* cubic HfW [Pm-3m], (110)-plane biaxial strain: +2.4%: DFT-r2SCAN (remark: without LO-TO splitting) highest optical phonon frequency at Γ 166 1/cm
* B1 cadmium oxide, (111) biaxial strain, ε∥ = +1.5%, ε⊥ = 0: DFT-PBEsol (remark: without LO-TO splitting) highest optical phonon frequency at Γ 229 1/cm; vs lab value: unstrained CdO (rocksalt, Fm-3m): highest zone-centre phonon 262 cm⁻¹ (infrared measurements)
* ZrTiO4 [P2/c]: DFT-r2SCAN (remark: without LO-TO splitting) highest optical phonon frequency at Γ 781 1/cm; vs lab value: ZrTiO4 (alloy, Pbcn): highest zone-centre phonon 799 cm⁻¹ (Raman spectroscopy)
* Ba3AsN [P63/m]: r2SCAN+rVV10 (remark: without LO-TO splitting) highest optical phonon frequency at Γ 470 1/cm
* ZrPtGe [F-43m], -1% uniaxial strain along [110]: DFT-PBEsol (remark: without LO-TO splitting) highest optical phonon frequency at Γ 216 1/cm
* zinc blende GeSi, (001)-plane biaxial strain: -0.8%: DFT (LDA) (remark: without LO-TO splitting) highest optical phonon frequency at Γ 422 1/cm; vs lab value: Si0.5Ge0.5 (diamond-type random alloy, Fd-3m): highest zone-centre phonon 490 cm⁻¹ (film, 300 K, Raman scattering)
* tetragonal CMoW [I-4m2]: SevenNet-l3i5 (machine-learned potential) (remark: without LO-TO splitting) highest optical phonon frequency at Γ 665 1/cm
* orthorhombic lithium orthothiostannate [Pnma]: DFT-r2SCAN (remark: without LO-TO splitting) highest optical phonon frequency at Γ 469 1/cm
* rhombohedral AlGaP2 [R3m], at the lattice parameters of GaAlAs2: DFT-PBEsol (remark: without LO-TO splitting) highest optical phonon frequency at Γ 392 1/cm
* hexagonal PtSbSr [P-6m2], at the lattice parameters of BaPtSb: DFT-PBE (remark: without LO-TO splitting) highest optical phonon frequency at Γ 164 1/cm
* B2 AlIr: DFT-PBEsol (remark: without LO-TO splitting) highest optical phonon frequency at Γ 294 1/cm
* tetragonal Al3AsP2 [I-4m2]: GFN1-xTB (tight binding) (remark: without LO-TO splitting) highest optical phonon frequency at Γ 406 1/cm
* B1 magnesium sulfide: DFT-PBEsol (remark: without LO-TO splitting) highest optical phonon frequency at Γ 246 1/cm; vs lab value: highest zone-centre phonon 240 cm⁻¹ (infrared spectroscopy)
* tetragonal MgNaP [P4/nmm]: DFT-r2SCAN (remark: without LO-TO splitting) highest optical phonon frequency at Γ 365 1/cm
* tetragonal AlCuNi [I4mm]: DFT-PBEsol (remark: without LO-TO splitting) highest optical phonon frequency at Γ 314 1/cm
* tetragonal lanthanum phosphate [I4_1/amd]: DFT-PBEsol (remark: without LO-TO splitting) highest optical phonon frequency at Γ 998 1/cm; vs lab value: LaPO4 (P21/c): highest zone-centre phonon 1092 cm⁻¹ (powder, 295 K, infrared absorption)
* ZB gallium arsenide, ε = +2.4% along [110], all other strain components zero: DFT (LDA) (remark: without LO-TO splitting) highest optical phonon frequency at Γ 268 1/cm; vs lab value: unstrained GaAs (F-43m): highest zone-centre phonon 267.5 cm⁻¹ (zone-centre TO phonon)
* hexagonal tantalum diboride, (11-20)-plane biaxial strain: -3%: DFT-r2SCAN (remark: without LO-TO splitting) highest optical phonon frequency at Γ 906 1/cm
* rhombohedral diyttrium carbide [R-3m], +3% axial strain in the [0001] direction: DFT-PBEsol (remark: without LO-TO splitting) highest optical phonon frequency at Γ 397 1/cm
* alpha-tin, under 2 GPa: AM05 (remark: without LO-TO splitting) highest optical phonon frequency at Γ 193 1/cm; vs lab value: Sn (alpha-Sn, diamond structure, Fd-3m): highest zone-centre phonon 197 cm⁻¹ (film, Raman spectroscopy)
* trigonal MoNbTa [P3m1]: PET-OMat-S (machine-learned potential) (remark: without LO-TO splitting) highest optical phonon frequency at Γ 202 1/cm
* B1 scandium antimonide: MACE-MPA-0 (machine-learned potential) (remark: without LO-TO splitting) highest optical phonon frequency at Γ 196 1/cm
* cubic AgLi [Pm-3m], at the lattice parameters of MgAg: PET-OMAD-S (machine-learned potential) (remark: without LO-TO splitting) highest optical phonon frequency at Γ 264 1/cm
* trigonal Al3NP2 [P3m1]: DFT-PBEsol (remark: without LO-TO splitting) highest optical phonon frequency at Γ 668 1/cm